Computed values

compound; space group; system; experiment; method; remark; result
Si4C3Ge; I-42m; under 2.5 GPa pressure; -; DFT-r2SCAN; -; lowest optical phonon at the zone centre (negative if imaginary) 225.9 cm⁻¹
Al3Pt; R-3m; -; -; SOGGA; -; "density of states within about 0.2 eV of the Fermi level 0.296 states/eV per atom; mean Fermi velocity 7.324 10⁵ m/s"
clinoenstatite-type MgGeO3; -; point defect Nd_{Mg}, crystallographic site 4e at (0, 0.73, 0.25), synthesis conditions most favoring the defect; -; r2SCAN with HSE06 band edges; further charges may be stable; formation energy with Fermi level at valence band top (charge +1) -1.39 eV
Ga2RaH6; R3m; -; -; DFT-r2SCAN; doubtful; hole mass (harmonic mean over directions) 1.313 m_e
Hf3BN2; P-3m1; -; -; DFT-r2SCAN; -; calculated band gap 0.00 eV
F-43m ZnSe(110)/Fdd2 Sr3P4(110) junction, lattice match 2; -; -; -; r2SCAN+rVV10; -; "work of separation 0.684 J/m²; shortest distance across 2.32 Å; interface dipole 1.01 eV"
CoCrS2; P-4m2; at 300 K; -; r2SCAN+rVV10; "metallic, and in good metals electrons carry most of the heat; the lattice part leaves out scattering by electrons, so may be too high"; "lattice thermal conductivity 23 W/(m K); isotopically pure lattice thermal conductivity 24 W/(m K); lattice thermal conductivity in 100 nm grains 11 W/(m K); lattice thermal diffusivity 11 mm²/s; isochoric heat capacity 2.05 MJ/(m³ K); heat capacity weighted anharmonic linewidth percent of frequency 1.1"
Cu2ZnGeTeS3; Cm; -; -; strained cells' stresses (r2SCAN+rVV10); -; longitudinal modulus, as AMSET was given it 120 GPa
θ-Al2O3; -; nitrogen hopping between interstitial positions, -3 charge state; -; DFT-r2SCAN; -; "migration barrier (along [0 1 0]) 1.54 eV; upper bound on the migration barrier (within the (2 0 1) plane) 3.34 eV; upper bound on the migration barrier (in all three dimensions) 3.49 eV"
Ga3K; I-4m2; -; -; DFT-r2SCAN; -; mean electronic permittivity 25.84
SrBaMgPAs; Cmc21; -; -; DFT-PBEsol; doubtful; static permittivity 16.5
Sn2Pd5Rh; Pbam; -; -; DFT-r2SCAN; -; energy of formation -0.42 eV/atom
Tl(0001) on HfSiO4(101) (zircon structure); -; -; -; r2SCAN+rVV10 with HSE06 band edges; -; electron barrier 3.25 eV
Zr2HfB6; P6/mmm; -; -; DFT-r2SCAN; -; "shear modulus 243 GPa; Young's modulus 549 GPa; Poisson ratio 0.13; density 7.74 g/cm³; hydrostatic bulk modulus 247 GPa; universal anisotropy index 0.15"
PtSi3P2; P1; point defect V_{Si}, crystallographic site 1a located at 0.2, 0.74, 0.84; -; r2SCAN with HSE06 band edges; further charges may be stable; "unpaired electrons (charge +2) 0.00; unpaired electrons (charge 0) 0.00; unpaired electrons (charge -1) 1; unpaired electrons (charge -2) 0.00"
InAl4NPAs3; Cm; -; -; GFN1-xTB (tight binding); -; bulk modulus 68 GPa
BaFe2Se3; Pm; -; BaFe2Se3 (Pnma): bulk modulus 33 GPa (powder, synchrotron X-ray diffraction in a diamond anvil cell with helium); r2SCAN+rVV10; -; "shear modulus 16.8 GPa; Young's modulus 44.1 GPa; Poisson ratio 0.31; density 5.45 g/cm³; hydrostatic bulk modulus 36.5 GPa; universal anisotropy index 0.98"
In7Pd3; Im-3m; -; -; DFT-r2SCAN; -; states at the Fermi level 0.17 per eV per atom
Ti2B; R-3m; -; -; SOGGA; -; "density of states within about 0.2 eV of the Fermi level 0.897 states/eV per atom; mean Fermi velocity 2.410 10⁵ m/s"
K(110)–SrF2(111) interface; -; -; -; r2SCAN+rVV10 with HSE06 band edges; -; electron barrier 1.40 eV
δ-WN; P-6m2; +5.4% [1-100]/[11-20] shear strain; -; PET-OMat-S (machine-learned potential); -; lowest optical phonon at the zone centre (negative if imaginary) 326.7 cm⁻¹
Im-3m Ta(100)/Pna21 ZnSiN2(010) junction; -; -; -; r2SCAN+rVV10; this method failed a lab check: work of separation; work of separation 3.13 J/m²
GaAlB2Sb3As; Pm; -; -; r2SCAN+SOC; -; volume 22.0 Å³/atom
ordered Zr0.5Ti1.5MoFe6(10-11) surface; P-62m; -; -; DFT-r2SCAN; -; surface energy 2.57 J/m2
Sc4As2PS; P2/m; -; -; DFT-r2SCAN; -; "elastic constant (C44) 80.4 GPa; elastic constant (C55) 80.4 GPa; elastic constant (C66) 67.3 GPa; elastic constant (C15) -17.3 GPa; elastic constant (C25) 16.8 GPa; elastic constant (C35) -0.5 GPa"
ZrBaGe2O7; C2; -; -; DFT-r2SCAN; -; "powder d 1.21 pm/V; largest d with pump and harmonic polarised alike 1.74 pm/V; Miller ratio 0.074 pm/V"
IrRu5; Amm2; -; -; PET-OMat-S (machine-learned potential); -; lowest optical phonon at the zone centre (negative if imaginary) 108.8 cm⁻¹
ThLiKBr6; P-31c; -; -; r2SCAN+rVV10; -; "energy above hull 24 meV/atom; cohesive energy 3.89 eV/atom; density 4.05 g/cm³; formation energy with spin-orbit coupling -1.909 eV/atom"
MnMoY2Si2C; Cm; -; -; DFT-r2SCAN; -; "elastic constant (C44) 106 GPa; elastic constant (C55) 73.7 GPa; elastic constant (C66) 78.7 GPa; elastic constant (C15) 19.5 GPa; elastic constant (C25) -5.9 GPa; elastic constant (C35) -7.3 GPa"
tetragonal scheelite VBiO4; I41/a; point defect H_{i}; -; r2SCAN with HSE06 band edges; -; "zero phonon line (hole capture at charge 0) 2.43 eV; relaxation energy (hole capture at charge 0) 0.86 eV; mean phonon energy (hole capture at charge 0) 76 meV; lower bound on the Huang Rhys factor (hole capture at charge 0) 11.3; classical barrier to nonradiative capture (hole capture at charge 0) 0.71 eV; emission peak if radiative (hole capture at charge 0) 1.57 eV"
TaSbO4; Pna21; -; band gap 3.7 eV (powder, diffuse reflectance); DFT-HSE06; -; calculated band gap 4.18 eV
monoclinic ZrO2; P21/c; C on O's site next to interstitial H; -; PBE0; C_O–H_i(+5) may not be converged; transition level above valence band (+5/+3) 2.66 eV